{"formula": "Na5Mn3Sb2O10", "sg": "P1", "xc": "r²SCAN+U", "bulk modulus [GPa]": 84}
{"formula": "barytocalcite barium calcium carbonate", "xc": "r²SCAN+rVV10", "bulk modulus [GPa]": 67, "measured": "bulk modulus = 57 GPa (barytocalcite, monoclinic, single crystal, 300 K, high-pressure single-crystal and powder XRD)"}
{"formula": "tetragonal Mg₂Pd₉Au", "sg": "No. 123", "xc": "r2SCAN", "bulk modulus [GPa]": 155}
{"formula": "rhombohedral Mo₂NiAl₃", "sg": "No. 166", "xc": "HSE06", "bulk modulus [GPa]": 192}
{"formula": "AlNb4", "sg": "C2/m", "xc": "HSE06", "bulk modulus [GPa]": 164}
{"formula": "Fe2P-type Pt₂Ge", "xc": "r2SCAN", "bulk modulus [GPa]": 186}
{"formula": "tetragonal YNi₂Si₂", "sg": "No. 139", "xc": "r2SCAN", "bulk modulus [GPa]": 148}
{"formula": "trigonal Sn₄Pb", "sg": "No. 164", "xc": "PBEsol", "bulk modulus [GPa]": 53}